Reported measurements

[experimental] NiSe (NiAs type, P63/mmc, Z = 2): cell volume = 62.2 Å³, or 15.55 Å³ per atom
[experimental] YRh4B4 (P42/nmc, 18 atoms per cell, single crystal, 293 K, single-crystal X-ray diffraction): cell volume = 208.7 Å³, or 11.59 Å³ per atom
[experimental] C7H4I (C2/c, Z = 8, 223 K, diffraction): cell volume = 1177 Å³, or 12.26 Å³ per atom
[experimental] SiP2O7 (cubic, Pa-3, Z = 4): cell volume = 417.7 Å³, or 10.44 Å³ per atom
[experimental] Li2Te (Fm-3m, Z = 4, diffraction): cell volume = 275.1 Å³, or 22.93 Å³ per atom
[experimental] U (Cmcm, 4 atoms per cell, diffraction): cell volume = 83 Å³, or 20.75 Å³ per atom
[experimental] Ba2TiS4 (Pnma, Z = 4, diffraction): cell volume = 763.7 Å³, or 27.27 Å³ per atom
[experimental] FeO (wustite, Fm-3m, 8 atoms per cell, diffraction): cell volume = 80.11 Å³, or 10.01 Å³ per atom
[experimental] BaB6 (CaB6 type, Pm-3m, Z = 1): cell volume = 78.95 Å³, or 11.28 Å³ per atom
[experimental] OsO2 (rutile type, P42/mnm, Z = 2): cell volume = 65.27 Å³, or 10.88 Å³ per atom
[experimental] Ca3GeH12S2O17 (P63/mmc, 70 atoms per cell, 296 K, diffraction): cell volume = 680 Å³, or 9.71 Å³ per atom
[experimental] HoGa3 (P63/mmc, 24 atoms per cell, diffraction): cell volume = 450.7 Å³, or 18.78 Å³ per atom
[experimental] CaSn2Rh (Cmcm, Z = 4, X-ray diffraction): cell volume = 351.6 Å³, or 21.98 Å³ per atom
[experimental] Tl2Mo6Se6 (hexagonal quasi-1D chain structure, P63/m, Z = 1, X-ray diffraction): cell volume = 310.6 Å³, or 22.19 Å³ per atom
[experimental] NaNO3 (calcite type (NaNO3 structure), hexagonal cell, R-3c, hexagonal axes, 30 atoms per cell, 296 K): cell volume = 374.5 Å³, or 12.48 Å³ per atom
[experimental] CuInSe2 (chalcopyrite, I-42d, Z = 4): cell volume = 389.6 Å³, or 24.35 Å³ per atom
[experimental] ThCo2Ge2 (ThCr2Si2 type, I4/mmm, 10 atoms per cell): cell volume = 167.7 Å³, or 16.77 Å³ per atom
[experimental] CsPbI3 (Pnma, Z = 4, 295 K, diffraction): cell volume = 890.2 Å³, or 44.51 Å³ per atom
[experimental] SrAg2Ge2 (ThCr2Si2 type, I4/mmm, Z = 2): cell volume = 214.9 Å³, or 21.49 Å³ per atom
[experimental] HoOBr (P4/nmm, 6 atoms per cell): cell volume = 121 Å³, or 20.17 Å³ per atom
[experimental] Eu3S4 (Th3P4 type, I-43d, 28 atoms per cell): cell volume = 621.3 Å³, or 22.19 Å³ per atom
[experimental] Ba3GdInS6 (K4CdCl6 type, R-3c, hexagonal axes, Z = 6): cell volume = 1744 Å³, or 26.42 Å³ per atom
[experimental] Ba2Sc2B4O11 (C2/c, Z = 4, diffraction): cell volume = 934.8 Å³, or 12.30 Å³ per atom
[experimental] Nb2SnC (hexagonal H-phase (Cr2AlC type, MAX phase), P63/mmc, 8 atoms per cell, ceramic, powder X-ray diffraction): cell volume = 125.6 Å³, or 15.70 Å³ per atom
[experimental] Na (Im-3m, 2 atoms per cell): cell volume = 75.42 Å³, or 37.71 Å³ per atom
[experimental] V2O3 (Ia-3, 80 atoms per cell, 298 K, powder X-ray diffraction): cell volume = 829.6 Å³, or 10.37 Å³ per atom
[experimental] GeTe (R3m, hexagonal axes, 6 atoms per cell, polycrystal, 295 K, XRD): cell volume = 160.1 Å³, or 26.69 Å³ per atom
[experimental] Rb2Ni3S4 (Fmmm, 36 atoms per cell, powder X-ray diffraction): cell volume = 796 Å³, or 22.11 Å³ per atom
[experimental] Si3N4 (alpha, P31c, Z = 4): cell volume = 292.5 Å³, or 10.45 Å³ per atom
[experimental] H16C6BrN (P21, 48 atoms per cell, 295 K, diffraction): cell volume = 449.4 Å³, or 9.36 Å³ per atom
[experimental] LaPt5 (P6/mmm, Z = 1, diffraction): cell volume = 110.5 Å³, or 18.42 Å³ per atom
[experimental] Ce2O2S (A-type rare earth oxide, P-3m1, 5 atoms per cell): cell volume = 95.41 Å³, or 19.08 Å³ per atom